The first ionization potential of Pr is 5.47 eV.

The first ionization potential of the Nd atom is 5.53 eV.

The measured first ionization potential of Pm is 5.58 eV.

Sm's first ionization potential is 5.64 eV.

What is the first ionization potential of Eu? It is 5.67 eV.

For Gd, the first ionization potential is 6.15 eV.